First-principles data

We ran MACE-MPA-0 (machine-learned potential) on NaAlSn₂O₆ (R3, No. 146) and found that its formation energy is -2.12 eV per atom.
We ran r²SCAN on SnPb₃Ge₂Si₂ (C2, No. 5) and found that its formation energy is 0.23 eV per atom.
When CdPdF₆ (R-3, No. 148) is calculated with r²SCAN, the formation energy is -1.87 eV per atom.
When CdHg₄Te₅ (I-4, No. 82) is calculated with r²SCAN, the formation energy is -0.27 eV per atom.
We ran r²SCAN on CaZrN2 (R-3m) and found that its formation energy is -1.77 eV per atom.
We ran GGA-PBE on orthorhombic OsB₂ and found that its formation energy is -0.21 eV per atom.
We ran HSE06 on Be₃Zn₂Se₂Te₃ (R3m, No. 160) and found that its formation energy is -0.62 eV per atom.
When Ge₃SnSe₂Te₂ (P4mm, No. 99) is calculated with PET-OMat-S (machine-learned potential), the formation energy is -0.20 eV per atom.
When CoRhGe (Pnma, No. 62) (spin-unpolarized) is calculated with r²SCAN, the formation energy is -0.15 eV per atom.
When Ca5CuO6 (C2/m) is calculated with r²SCAN, the formation energy is -2.73 eV per atom.
We ran r²SCAN+rVV10 on CdBeTe₂ (Cm, No. 8) and found that its formation energy is -0.45 eV per atom.
When PdCuC (P6₃/mmc, No. 194) is calculated with r²SCAN, the formation energy is 0.18 eV per atom.
We ran LDA on BiNbO4 (C2/c) (remark: doubtful: it includes the strain energy of another functional's geometry) and found that its formation energy is -2.50 eV per atom.
When NbPt₂Cu (Pmmm, No. 47) is calculated with HSE06, the formation energy is -0.60 eV per atom.
When Ac₂NiRhO₆ (P2₁/c, No. 14) is calculated with r²SCAN+U, the formation energy is -2.50 eV per atom.
When Hf4Co2NiIr (Pmm2) is calculated with PET-OMat-S (machine-learned potential), the formation energy is -0.56 eV per atom.
We ran r²SCAN+U+rVV10 on TlPbMnCl₅ (C2/c, No. 15) and found that its formation energy is -1.35 eV per atom.
When CsTa₂(P₃O₁₀)(PO₄)₂ (P-1, No. 2) is calculated with r²SCAN, the formation energy is -2.58 eV per atom.
We ran HSE06 on tetragonal Mo₂B and found that its formation energy is -0.34 eV per atom. In experiments on Mo2B (I4/mcm), the formation enthalpy is -106.8 kJ/mol (tetragonal).
When PbTe₂ (Pnnm, No. 58) is calculated with GGA-PBEsol, the formation energy is -0.11 eV per atom.
We ran r²SCAN on SrMgPdGe2 (I-4m2) and found that its formation energy is -0.64 eV per atom.
When Nb₄WMo₃ (I4/mmm, No. 139) (I4/mmm ordering, 50% unlike pairs) is calculated with r²SCAN, the formation energy is -0.11 eV per atom.
We ran HSE06 on MnFe₄Pt₃Co₄ (Pmmm, No. 47) (remark: doubtful: it relaxed to a cell whose proportions differ from the given one's by over 8%) and found that its formation energy is -0.40 eV per atom.
When Ta₃NbV₈ (P3m1, No. 156) is calculated with r²SCAN, the formation energy is -0.12 eV per atom.
We ran HSE06 on Ti₂V₂Pt (I4/mmm, No. 139) and found that its formation energy is -0.50 eV per atom.
We ran HSE06 on Ag₂Cd₂P₃S₉ (R32, No. 155) and found that its formation energy is -0.42 eV per atom.
When Li2PbGeS4 (I-42m) is calculated with vdW-DF2, the formation energy is -0.96 eV per atom.
We ran vdW-DF2 on Rb₂Cu₂STe (Amm2, No. 38) (remark: doubtful: it includes the strain energy of another functional's geometry) and found that its formation energy is -0.80 eV per atom.
When FeB-type TiSi (Pnma) is calculated with GGA-PBE, the formation energy is -0.77 eV per atom. Experiment gives TiSi (Pnma) a formation enthalpy of -145 kJ/mol (direct reaction calorimetry).
We ran r²SCAN on Pt₇SnSi₂ (I4/mmm, No. 139) and found that its formation energy is -0.63 eV per atom.
When Y2TiS5 (P1) (no spin) is calculated with r²SCAN+rVV10, the formation energy is -1.99 eV per atom.
We ran r²SCAN on La₆Sn₃N₂ (I4/mmm, No. 139) and found that its formation energy is -1.19 eV per atom.